Calculated properties

1. rocksalt AlN: r²SCAN average volume per atom 8 A^3/atom; vs experiment: AlN (P63mc): volume = 10.43 Å³/atom (diffraction)
2. Pt2ZrIn [Fm-3m]: r²SCAN calculated density 13.69 g/cc, energy relative to competing phases 57 meV atom⁻¹, energy of cohesion 5.77 eV atom⁻¹, total DOS at the Fermi energy 0.52 per eV per atom